Calculated properties

orthorhombic Pt1 Rh1 Zn6 (space group Pmm2, no. 25) | DFT-r2SCAN | principal EFG component V$_{zz}$ at the Rh site 2.07 ×10²¹ V/m²
triclinic C$_{12}$H$_{32}$Se$_{2}$Si$_{4}$ (space group P-1, no. 2) | r²SCAN+rVV10 | band gap pressure coefficient 90.5 meV/GPa | theoretical ∂E$_{g}$/∂(ln V) -0.80 eV | theoretical rate of change of the minimum vertical gap with the natural logarithm of volume -0.62 eV | bulk modulus (K) 8.9 GPa
monoclinic N10 Si7 Sr1 (space group Pc, no. 7), N-site C, site at 0.63 0.13 0.3, multiplicity 2, Wyckoff letter a | DFT-HSE06 | acceptor ionization energy (0/−) 1.65 eV | (0/−) acceptor level below the conduction band 3.67 eV
monoclinic copper oxyselenite | r²SCAN+U | B$_{0}$ 62 GPa; vs measured: Cu2O(SeO3) (cubic, P213): bulk modulus = 74.8 GPa (quoted from earlier high-pressure experiment)
beta-silver gallium oxide, p-type transport | HSE06 + spin-orbit coupling (remark: The holes are so heavy that they may hop rather than move in bands, which the calculation assumes) | 300 K Seebeck coefficient when doped to 1e+18 carriers per cubic centimeter 778 μV/K | 300 K Seebeck coefficient when doped to 1e+19 carriers per cubic centimeter 580 μV/K | 300 K Seebeck coefficient when doped to 1e+20 carriers per cubic centimeter 382 μV/K | 300 K Seebeck coefficient when doped to 1e+21 carriers per cubic centimeter 188 μV/K
trigonal Hg1 Ni2 S3 (space group P-3m1, no. 164) | DFT-r2SCAN | mean Bader atomic volume of mercury 22.3 Å^3 | mean Bader atomic volume of nickel 10.0 Å^3 | mean Bader atomic volume of sulfur 19.8 Å^3
trigonal Ge1 Sn1 (space group P3m1, no. 156), under an applied pressure of 4.5 GPa | DFT-r2SCAN | lattice parameter a 4.226 Å | unit-cell parameter c 10.47 Å | mass per unit volume 5.884 g/cc | average nearest-neighbour interatomic distance 2.567 Å | minimum first-shell distance around Sn 2.578 Å | longest Sn–neighbour distance in the first coordination sphere 2.696 Å
orthorhombic O17 Sr5 Ta5 (space group Pnnm, no. 58) | DFT-HSE06 | theoretical energy gap including spin-orbit interaction 0.00 eV
tetragonal Ge2 Si1 Sn1 (space group I-42d, no. 122), Ge/Si site exchange, charge: 0 | DFT-r2SCAN | defect formation energy E$_{form}$ of a closely spaced antisite pair 0.10 eV
P-3m1 Mg$_{3}$Sb$_{2}$(0001)/P-3m1 La$_{2}$O$_{3}$(0001) heterointerface | r²SCAN+rVV10 with HSE06 band edges | valence-band edge of Mg$_{3}$Sb$_{2}$ above that of La$_{2}$O$_{3}$ 3.63 eV | conduction-band edge of Mg$_{3}$Sb$_{2}$ above that of La$_{2}$O$_{3}$ -1.13 eV
monoclinic Ca1 N4 Pm1 Re1 (space group P2$_{1}$/m, no. 11) | r²SCAN shifted to the HSE06 gap | long-wavelength index of refraction 2.26 | high-frequency dielectric constant 5.12 | optical constant n at 589 nm 2.37 | long-wavelength birefringence 0.088 | optical anisotropy Δn (589 nm) 0.104 | V$_{d}$ 15
hexagonal gallium(II) sulfide, S-site Cl | r²SCAN+rVV10 with HSE06 band edges | E$_{ZPL}$ (hole capture, initial charge 0) 1.57 eV | reorganization energy for hole capture by the q = 0 defect 0.61 eV | mean phonon energy of the q → q + 1 hole-capture transition with q = 0 21 meV | Huang–Rhys factor S (lower bound, hole capture, q = 0) 29.0 | classical NMP hole-capture barrier (initial charge state 0) 0.38 eV | peak emission energy E$_{em}$ for hole capture at charge 0 (if radiative) 0.96 eV